- Al3Cr2Ta4C3 (space group C2/c): r2SCAN unsigned on-site spin magnetic moment (Cr, w/ SOC) 1.93 μ_B
- ZnMgEu (space group P-62m): r2SCAN electronic density of states at the Fermi level N(EF) 0.90 per eV per atom
- Sc3BiS6 (space group P21/m), at 300 K: r2SCAN 50% thermal conductivity accumulation frequency at 100 nm grain size 91 cm-1, 90% thermal conductivity accumulation frequency at 100 nm grain size 234 cm-1
- Sr2Fe2P3O12F2 (space group P-1): r2SCAN+U hole effective mass mh* at 12° to the [011] axis 9.0 m0, hole effective mass mh* at 21° to the [1−11] axis 10 m0, hole effective mass mh* at 22° to the [110] axis 19 m0
- GaAlSb2 (space group R3m), 1 + 1 superlattice: r2SCAN mean atomic volume 29 Å³/atom
- AuAg3Ca4 (space group P4/mmm): r2SCAN CIELAB lightness 83, a* value 3, b* 11, CIELAB chroma C* 11
- ZnIr2Cr (space group P4/mmm), neutral hydrogen interstitial (H_i), 32-atom cell, from the pure elements: HSE06 (remark: doubtful: it includes the strain energy of another functional's geometry) E_f 0.2 eV
- Mo2Y5O12 (space group Pmn21): r2SCAN+U u_rms(O) along a at 298 K 0.078 Å, r.m.s. amplitude of vibration of oxygen parallel to the b axis at 298 K 0.078 Å, √⟨u_c²⟩ of O at 298 K 0.077 Å
- Al3W6NbTa2 (space group Immm): PET-OMAD-S (machine-learned potential) (remark: doubtful: it relaxed to a cell whose proportions differ from the given one's by over 8%) E_form 0.1 eV/atom
- rhombohedral V2O3: PET-OMat-S (machine-learned potential) mean atomic volume 11 Å³/atom; vs experiment: volume 9.88 Å³/atom (diffraction)
- Be2Ge2As3P (space group C2), at 300 K: r2SCAN Λ_median of heat-carrying phonons 300 nm, median group velocity of heat-carrying phonons 3.1 km/s, κ-weighted median phonon relaxation time 88 ps
- zinc/gallium nitride (10-10) Schottky contact: r2SCAN interface energy per unit area 1.20 J/m^2
- rhombohedral perovskite CsGeBr3: r2SCAN + spin-orbit coupling undoped electrical conductivity over relaxation time along the a axis at 600 K 2.2e-05 ×10¹⁸ per Ω m s, undoped electrical conductivity over relaxation time along the a axis at 900 K 0.0021 ×10¹⁸ per Ω m s, σc/τ (undoped, 600 K) 2.6e-05 ×10¹⁸ per Ω m s, σc/τ (undoped, 900 K) 0.0024 ×10¹⁸ per Ω m s
- Hf2C (space group P-3m1): SCAN electronic density of states near the Fermi level (within about 0.2 eV) 0.607 states/eV per atom, mean Fermi velocity ⟨vF⟩ 3.626 10⁵ m/s
- CrGaCu2O4 (space group P-3m1), at 600 K: r2SCAN+U frequency at which the normalised accumulated lattice thermal conductivity reaches 50% 75 cm-1, frequency at which the normalised accumulated lattice thermal conductivity reaches 90% 246 cm-1
- MoSBr (space group F-43m): r2SCAN vibrational free energy at 50 K 43 meV per atom, vibrational free energy at 100 K 40 meV per atom, vibrational free energy at 200 K 25 meV per atom, vibrational free energy at 298 K 1 meV per atom, vibrational free energy at 600 K -114 meV per atom, vibrational free energy at 1000 K -324 meV per atom
- WCaO4 (space group I41/amd): r2SCAN electron–LO-phonon coupling constant αe 3.41, polaron binding energy for electrons 191 meV, conduction-band polaron mass 2.5 m0, Frohlich coupling strength for holes 8.56, effective LO phonon energy ħω_LO 53 meV
- YBa2Te3 (space group C2/m): r2SCAN+rVV10 elastic constant C44 36.5 GPa, elastic constant C55 36.4 GPa, elastic constant C66 25.2 GPa, elastic constant C15 -15.8 GPa, elastic constant C25 16.5 GPa, elastic constant C35 0.4 GPa
- RbGeBrF2 (space group P21/m): r2SCAN+rVV10 E_form -2.2 eV/atom
- Al5GaSb6 (space group Pmm2), neutral aluminum-on-gallium antisite (Al_Ga), 48-atom cell: HSE06 calculated maximum gap around the Fermi energy 1.631 eV, calculated E_LUMO − E_HOMO 1.631 eV
- CrAlNiO4 (space group P4122): r2SCAN+U and HSE06 elastic constant C11 367 GPa, elastic constant C12 139 GPa, elastic constant C13 161 GPa, elastic constant C33 341 GPa, elastic constant C44 110 GPa, elastic constant C66 92.7 GPa
- ZnRhMg3 (space group Pmmn): r2SCAN rhodium electric field gradient (Vzz) -5.79 ×10²¹ V/m², η of the EFG at Rh 0.27, zinc electric field gradient (Vzz) -8.74 ×10²¹ V/m², η of the EFG at Zn 0.41, magnitude of e²qQ/h at the Zn site 25.8 MHz, frequency of the uppermost Zn NQR line 7.49 MHz
- SrYPt2Ga2 (space group P-3m1): HSE06 (remark: without LO-TO splitting) maximum zone-center phonon frequency (no LO-TO splitting) 203 cm-1
- Pt2PdW (space group P4/mmm): r2SCAN mean atomic volume 15 Å³/atom
- AgInHfS4 (space group Imma): r2SCAN G-modulus 22.8 GPa, Young's modulus E 61.9 GPa, Poisson ratio 0.36, mass density 5.59 g/cm³, B 73.2 GPa, universal anisotropy 1.2
- Ir4WTi5 (space group P4/mmm): r2SCAN CIELAB lightness 77, a* value 0.00, b* 2, CIELAB chroma C* 2
- In2IrNd (space group Cmcm): r2SCAN R(450 nm) 54 %, R(550 nm) 52 %, R(633 nm) 53 %, R(650 nm) 53 %
- HoB2 (space group P6/mmm): r2SCAN energy below which phonons contribute half of the electrical resistivity at 77 K 16 meV
- Pd2Ni6N (space group Fm-3m): r2SCAN Ni 3d PDOS per atom integrated over occupied states 8.7, barycentre of the filled part of the Ni 3d band referenced to the Fermi energy -2.03 eV, Pd 4d PDOS per atom integrated over occupied states 9.4, barycentre of the filled part of the Pd 4d band referenced to the Fermi energy -3.17 eV, N 2p PDOS per atom integrated over occupied states 4.3, barycentre of the filled part of the N 2p band referenced to the Fermi energy -6.71 eV
- CdK2O2 (space group Pbcn): r2SCAN E_form -1.3 eV/atom
- Cu2LuCa2Si2S (space group R-3m): r2SCAN mean atomic volume 20 Å³/atom
- W3Ru3Pt2 (space group Pmmm): r2SCAN hyperbolic bandwidth 0.00 eV, average interband ε₂ between 800 and 2500 nm 66